Compound	Symmetry	Case	Theory	Remark	ΔH_f [eV atom⁻¹]	observed
Hf3TiPd12	P4/mmm	-	r2SCAN	-	-0.81	-
Sn4Te3S	R-3m, rhombohedral	-	r²SCAN+rVV10	-	-0.30	-
Y-Ni-Ga compound Y6NiGa2	P-62m, hexagonal	-	r2SCAN	-	-0.41	-
Sr2BN2Cl	Pnma	-	r2SCAN	-	-1.71	-
InGa2B2As5	R3m, rhombohedral	-	r2SCAN	-	-0.03	-
Ba3Mo2O8	C2/c	-	r²SCAN+U	-	-2.65	-
Ir-Pt-Al compound IrPtAl2	Pmmm, orthorhombic	-	optB88-vdW	-	-0.95	-
Li-Sr-Pd compound LiSr3Pd	P-1, triclinic	-	r2SCAN	-	-0.26	-
Cr5S8	C2/m	-	r2SCAN	-	-0.97	-
YInSe3	R3m	-	r²SCAN+rVV10	-	-1.41	-
C12H14N4O2	P21/c, monoclinic	-	r²SCAN+rVV10	-	-0.15	-
Au2CdHfSe2Te2	Fmm2, orthorhombic	-	r²SCAN+D3(BJ)	-	-0.41	-
Th-Fe-Co compound ThFeCo4	P-6m2, hexagonal	-	r2SCAN	-	-0.05	-
calcium mercury fluoride (CaHg4F10)	I4/m, tetragonal	-	r2SCAN	-	-2.14	-
cubic Ca3AsN	-	-	r²SCAN+rVV10	-	-1.32	-
MnFeAl2	Cmcm	-	HSE06	doubtful: it includes the strain energy of another functional's geometry	0.02	-
vanadium aluminum germanide (VAlGe)	P4/nmm, tetragonal	-	r2SCAN	-	-0.28	-
Pb4HgSTe4	R3m	-	LDA	-	-0.14	-
Mg3TiO5	C2	-	r2SCAN	-	-3.08	-
Zr-Al-Ni compound Zr2Al3Ni	R-3m, rhombohedral	-	r2SCAN	-	-0.63	-
PtSb2	Pnnm	no spin	r²SCAN+rVV10	-	-0.51	PtSb2 (Pa-3): formation enthalpy = -161 kJ/mol, or -0.556 eV per atom (at 298 K, by direct synthesis calorimetry)
Pb2PoS	P63/mmc, hexagonal	-	r²SCAN+rVV10	-	-0.41	-
RbHg2AlTe4	I222	-	rSCAN	doubtful: it includes the strain energy of another functional's geometry	-0.58	-
titanium iron arsenide (Ti2Fe3As2)	R3m, rhombohedral	-	MACE-MPA-0+D3(BJ) (machine-learned potential)	-	-0.58	-